| formula | space group | system | theory | remark | result | measured |
|---|---|---|---|---|---|---|
| Li2TlBi3S6 | C2/m, monoclinic | - | r2SCAN shifted to the HSE06 gap | - | calculated absorption edge offset above Eg 0.70 eV; direct absorption onset at α = 10 μm⁻¹ 2.38 eV; direct-transition absorption coefficient α(589 nm) 7.1 per μm; ideal solar cell efficiency for a 0.5 μm thick absorber with direct absorption only 17.7 % | - |
| PtS2 on HfSeS | - | - | r2SCAN+rVV10 with HSE06 band edges | - | ΔEc (PtS2 relative to HfSeS) 0.454 eV | - |
| Ca2AgGa3 | Cm, monoclinic | - | r2SCAN | - | optical reflectivity R at 450 nm 59 %; optical reflectivity R at 550 nm 58 %; optical reflectivity R at 633 nm 56 %; optical reflectivity R at 650 nm 57 % | - |
| K4MgBr6 | R-3c, rhombohedral | - | r2SCAN+rVV10 | - | distance to the convex hull 0.0 meV atom⁻¹; cohesive energy (E_coh) 3.22 eV per atom; crystallographic density Dx 3.15 g/cm3 | - |
| Fm-3m ThSe(100) on C2/m Y2Si2O7(110) | - | - | r2SCAN+rVV10 with HSE06 band edges | this method failed a lab check: a barrier's change between two metals on one substrate | n-type Schottky barrier height 1.41 eV; p-type Schottky barrier height 5.20 eV | - |
| BaYCuSe3 | Cmcm | Ba 3d core level, reference: barium, in space group 229 | r2SCAN | - | binding energy relative to the valence band maximum 780.09 eV; XPS binding energy shift -0.41 eV; initial-state shift -1.66 eV; final-state relaxation component of ΔBE 1.25 eV | - |
| NbCoGa | P-62m | - | r2SCAN | - | Im ε_inter at ħω = 0.5 eV 17; Im ε_inter at ħω = 0.75 eV 22; Im ε_inter at ħω = 1 eV 22; Im ε_inter at ħω = 1.25 eV 33; Im ε_inter at ħω = 1.5 eV 33; Im ε_inter at ħω = 2 eV 32 | - |
| Ca3Mo2O7 | I4/mmm, tetragonal | - | PBEsol | - | calculated band gap 0.00 eV | - |
| Sn2PbSi5 | P-42m | -0.75% uniaxial strain along [001] | PBEsol | - | min. optical phonon freq. at Γ (imag. as negative) 50.50 cm-1 | - |
| BaScAgSe3 | Cmcm, orthorhombic | - | PBEsol | doubtful | static dielectric constant κ 25.4 | - |
| CsI2 | C2/m, monoclinic | (100)-plane biaxial strain: +2% | r2SCAN | - | lattice parameter a 7.394 Å; lattice parameter b 7.521 Å; lattice parameter c 13.09 Å; crystallographic density Dx 3.730 g/cm3; mean NN distance 3.341 Å; shortest center-to-vertex distance in the Cs coordination polyhedron 3.839 Å | - |
| La2ZrIr4Ga3 | P-4m2 | - | r2SCAN | - | ⟨V_Bader⟩(La) 21.0 Å3; ⟨V_Bader⟩(Zr) 14.5 Å3; ⟨V_Bader⟩(Ir) 24.6 Å3; ⟨V_Bader⟩(Ga) 14.2 Å3 | - |
| Au2HfTe3 | C2/m, monoclinic | conduction electrons | HSE06 + spin-orbit coupling | - | thermoelectric power (TEP) at 600 K with doping of 1e+18 per cubic centimetre -643 μV K⁻¹; thermoelectric power (TEP) at 600 K with doping of 1e+19 per cubic centimetre -465 μV K⁻¹; thermoelectric power (TEP) at 600 K with doping of 1e+20 per cubic centimetre -271 μV K⁻¹; thermoelectric power (TEP) at 600 K with doping of 1e+21 per cubic centimetre -91 μV K⁻¹ | - |
| Ni2V4O9 | P-3c1, trigonal | - | r2SCAN+rVV10 | - | volume per atom 9.6 Å^3/atom | - |
| ordered Sr2.5Ca0.5Zn2 | P4/mmm, tetragonal | - | r2SCAN | - | principal component of the electric field gradient at the calcium site 0.04 ×10²¹ V/m²; EFG asymmetry (Ca) 0.00; modulus of the calcium nuclear quadrupole coupling e²Qq/h 0.040 MHz; frequency of the uppermost Ca NQR line 0.009 MHz | - |
| Sc2N | I41/amd, tetragonal | - | HSE06 | - | calculated band gap 0.00 eV | - |
| rock salt chromium monocarbide | - | (110)-plane biaxial strain: -0.8% | r2SCAN | - | volume per atom 8.8 Å^3/atom | - |
| CuCdAlS3 | Cm, monoclinic | - | PBEsol, with HSE06's band energies | - | electron momentum relaxation time 59 fs; thermopower magnitude at an electron density of 10¹⁸ cm⁻³ from the same model 260 μV K⁻¹; conduction-band density-of-states mass from the HSE06 band structure 0.22 mₑ; electron mobility weighted by the density-of-states effective mass to the power 3/2 46 cm² V⁻¹ s⁻¹ | - |
| Ag4CaBi2 | C2/m, monoclinic | - | r2SCAN | - | calculated band gap 0.00 eV | - |
| AlIrF6 | R-3 | - | r2SCAN | - | maximum phonon frequency 732 cm-1; highest zone-center longitudinal optical phonon frequency 732 cm-1; mean vibrational frequency 354 cm-1; Debye characteristic temperature from the first moment of the phonon spectrum 679 K; max. phononic bandgap width 44 cm-1; ZPVE 65.9 meV atom⁻¹ | - |
| Y2Zn5Sn | Cmcm | - | r2SCAN | - | plasma energy 3.25 eV; Fermi velocity vF (rms) 4.76 ×10⁵ m/s; ρ·λ 24.7 ×10⁻¹⁶ Ω m²; ωp,min 1.90 eV; maximum plasma frequency 4.58 eV; resistivity–mean free path product along the best axis 13.3 ×10⁻¹⁶ Ω m² | - |
| 1T-vanadium(IV) selenide | - | - | LDA | - | net magnetic moment μ 0.21 Bohr magnetons per atom | - |
| Sr5RhAg | P21/m | - | r2SCAN | - | volume per atom 39.5 Å^3/atom | - |
| chalcopyrite CuGaS2 | I-42d | - | LDA | - | volume per atom 18.0 Å^3/atom | volume = 18.72 Å³/atom (diffraction) |
| TmNiSn | Pnma, orthorhombic | - | r2SCAN | - | average interband ε₂ between 800 and 2500 nm 20 | - |
| a-GaGeSe (atomic ratio Ga:Ge:Se = 26:20:54) | - | - | r2SCAN+rVV10 | a learned potential made the glass | mass density ρm 4.80 g/cm3 | - |
| ordered AlSb0.5P0.5 | I-42d, tetragonal | - | HSE06 | - | calculated band gap 1.81 eV | - |
| Cd4Al6O12S | I-43m | electrons | HSE06 + spin-orbit coupling | - | thermoelectric power (TEP) at 300 K with doping of 1e+18 per cubic centimetre -377 μV K⁻¹; thermoelectric power (TEP) at 300 K with doping of 1e+19 per cubic centimetre -188 μV K⁻¹; thermoelectric power (TEP) at 300 K with doping of 1e+20 per cubic centimetre -57 μV K⁻¹ | - |
| perovskite NdScO3(101)/tetragonal BaTe3(001) interface | - | - | r2SCAN+rVV10 | - | interface separation energy 0.82 J/m^2; shortest nearest-neighbor distance across the interface 2.41 Å; interface dipole Δ -1.52 eV | - |
| Cu2MgO4 | I41/amd, tetragonal | - | r2SCAN | - | vibrational free energy F_vib at T = 50 K 73 meV atom⁻¹; vibrational free energy F_vib at T = 100 K 71 meV atom⁻¹; vibrational free energy F_vib at T = 200 K 63 meV atom⁻¹; vibrational free energy F_vib at T = 298 K 48 meV atom⁻¹; vibrational free energy F_vib at T = 600 K -32 meV atom⁻¹; vibrational free energy F_vib at T = 1000 K -192 meV atom⁻¹ | - |
| hexagonal V2AlC(0001)/tetragonal InGaAs2(100) [zincblende (110)] interface | - | - | r2SCAN+rVV10 | - | shortest nearest-neighbor distance across the interface 2.36 Å; interface dipole Δ 0.17 eV | - |
| BaSrAuGe2Si | Fmmm, orthorhombic | - | r2SCAN | metallic, and in good metals electrons carry most of the heat | ratio of bulk modulus to shear modulus 1.42; longitudinal speed of sound 4.26 km s⁻¹; S-wave velocity VS 2.57 km s⁻¹; mean acoustic wave velocity 2.84 km s⁻¹; ΘD 286 K; minimum phonon thermal conductivity 0.60 W/m-K | - |